crystal  space group  case  lab value  theory  remark  result
Ag2In2SeTe3  C2  -  -  r²SCAN+rVV10  -  r2SCAN-BTE phonon thermal conductivity at room temperature, maximised over all directions 1.16 W/m·K
monolayer SnO on NbSe2  -  -  -  r²SCAN+rVV10 with HSE06 band edges  this method failed a lab check: a barrier's change between two contacts, against spectra  electron injection barrier 3.03 eV; hole injection barrier 0.962 eV
Cl6CsMoNa  P312  +2.4% biaxial strain in the (0001) plane, other dimensions held  -  r2SCAN  -  calculated band gap Eg 0.29 eV
AlSbTe (001) surface  Pnma  -  -  r²SCAN+rVV10  -  surface ionization energy 5.55 eV
Ba2GaN2  I4/mmm  -  -  optB86b-vdW  -  calculated band gap Eg 0.00 eV
MoO11P3Si  R-3c  -  -  r²SCAN+U  -  Néel temperature TN 2.3 K; TMF 3.6 K; Curie–Weiss temperature -3.3 K; energy span of the magnon dispersion 0.62 meV; largest spin-wave velocity 0.30 km s⁻¹; minimum magnon velocity v_min 0.24 km s⁻¹
AgCuIn2S4  I-42m  Ag vacancy  -  HSE06  -  (0/−) acceptor level above the valence band 0.08 eV; (0/−) acceptor level below the conduction band 1.00 eV
BaV6O11  Cmcm  -  -  r²SCAN+U  -  average vibrational frequency of the barium atoms 112 cm⁻¹; average vibrational frequency of the vanadium atoms 283 cm⁻¹; average vibrational frequency of the oxygen atoms 428 cm⁻¹
epsilon-In2S3  -  -  In2S3 (I41/amd): band gap 2.12 eV (powder, optical characterisation), density 4.63 g/cm³; In2S3 (β, I41/amd): smallest direct gap 2.0 eV (300 K, optical)  HSE06  -  calculated direct gap Eg^dir 1.70 eV; calculated band gap with SOC 1.46 eV; mass per unit volume 4.89 g/cc; decomposition energy (negative if stable) 33 meV/atom
ZrMo2O8  C2/c  -  -  r2SCAN  -  hole eff. mass (7° from a) 2.5 m₀; hole effective mass along the b axis 4.5 m₀; hole effective mass at 7° from the c* axis 4.6 m₀
CoNiSi4  R-3m  -  -  r2SCAN  -  magnetization M 0.00 μB/atom
HgMgSe4Zn2  I-42m  Ag on the Zn site (Ag_Zn), 1 in 8  -  r²SCAN+D4  -  calculated largest Eg near the Fermi energy 1.270 eV; calculated E_LUMO − E_HOMO 0.000 eV
Mg3N4SiSr  I4_1/a  -  -  r2SCAN  -  in-plane (ab) electron effective mass 0.34 m₀; conduction-band effective mass along c 0.37 m₀
Cmcm TaB(010) on F-43m GaN(100)  -  -  -  r²SCAN+rVV10  -  shortest nearest-neighbour distance across the interface 2.11 angstrom; interface dipole -2.92 eV
RbAu(SeO4)2  C2/m  holes  -  r²SCAN + spin-orbit coupling  The holes are so heavy that they may hop rather than move in bands, which the calculation assumes  Seebeck coefficient α for a doping density of 1e+18/cm³ at 600 K 791 μV/K; Seebeck coefficient α for a doping density of 1e+19/cm³ at 600 K 592 μV/K; Seebeck coefficient α for a doping density of 1e+20/cm³ at 600 K 393 μV/K; Seebeck coefficient α for a doping density of 1e+21/cm³ at 600 K 188 μV/K
CFTh  C2/m  -  -  r2SCAN  -  shear modulus of elasticity 55.2 GPa; Young's modulus E 143 GPa; Poisson's ratio (μ) 0.29; mass per unit volume 9.30 g/cc; bulk modulus under hydrostatic loading 110 GPa; elastic anisotropy index Aᵁ 0.34
tetragonal BiOCl(001)/cubic SrTiO3(100)  -  -  -  r²SCAN+rVV10  -  work per unit area to separate the interface into two free surfaces 0.570 J m⁻²; shortest nearest-neighbour distance across the interface 2.70 angstrom; interface dipole -0.814 eV
Cs3PrSe6Tm2  C2/m  -  -  r²SCAN+rVV10  -  CBM effective mass 0.48 m₀
Hf2MnRu  P4/mmm  -  -  r2SCAN  -  DOS at EF 0.62 per eV per atom
Al8Fe3Ir4  Pm-3m  -  -  r2SCAN  -  maximum spin moment within an atomic sphere 0.87 μ_B
C4H6N4O  P21/c  -  -  r²SCAN+rVV10  -  ratio of bulk modulus to shear modulus 2.37; longitudinal sound velocity 4.70 km s⁻¹; transverse speed of sound 2.44 km s⁻¹; average acoustic velocity 2.74 km s⁻¹; Debye characteristic temperature 388 K; κ_min 1.2 W/m·K
ZnIn6Bi  C2/m  -  -  r2SCAN  -  DOS at EF 0.44 per eV per atom
AgNiTe2  R-3m  -  -  LDA  -  DOS near EF (about ±0.4 eV) 0.571 states/eV per atom
MgAs2Cl2  R-3m  -  -  HSE06 with spin-orbit coupling where it matters, at 300 K  -  HSE06 electron DOS mass 2.37 m₀
Ni5PtSc6  Cmmm  -  -  r2SCAN  -  400–700 nm absorption cross section per volume of a sphere in water in the small-particle limit 22 μm²/μm³; 700–1350 nm absorption cross section per volume of a sphere in water in the small-particle limit 8.7 μm²/μm³
O8Pa3Pu  Pm-3m  -  -  r2SCAN  -  magnetization 0.50 T; spin polarization ratio at the Fermi level 92 %
Sr2PbO4-type Cd2O4Sn  -  -  -  r²SCAN + spin-orbit coupling  The undoped crystal's own electrons and holes change the coefficient by 10 μV/K or more up to 10¹⁸ per cm³ at 900 K, and the second set's often at heavier doping and lower temperature too. Those values hang on the gap, and on giving electrons and holes the same relaxation time. r2SCAN usually makes a gap too narrow. HSE06 gives these bands a gap of 2.05 eV  ni at 900 K 1.2e+17 cm⁻³
Cs2O6PuRb3  C2/m  -  -  HSE06  -  calculated band gap Eg 3.39 eV
a-Si0.84Zr0.16O0.301N1.133  -  -  -  r²SCAN+rVV10  a learned potential made the glass; this method failed its lab check; its conductivities tend to be low  harmonic Allen-Feldman heat conductivity at room temperature 1.08 W/m·K; coefficient of thermal diffusivity at room temperature 0.528 mm²/s
Ba5O15Ta4  P-3m1  -  -  r2SCAN  -  shear modulus of elasticity 67.2 GPa; Young's modulus E 171 GPa; Poisson's ratio (μ) 0.28; mass per unit volume 7.94 g/cc; bulk modulus under hydrostatic loading 126 GPa; elastic anisotropy index Aᵁ 0.48
C12H14BiBr5N2  P2_1  -  -  r²SCAN+rVV10  -  formation energy per atom -0.20 eV per atom
monoclinic Ga2S3  Cc  S vacancy (V_S), site 4a at 0.2 0.09 0.63  -  r²SCAN with HSE06 band edges  -  unpaired-spin count for q = +2 0.00; unpaired-spin count for q = 0 0.00; unpaired-spin count for q = -1 1; unpaired-spin count for q = -2 0.00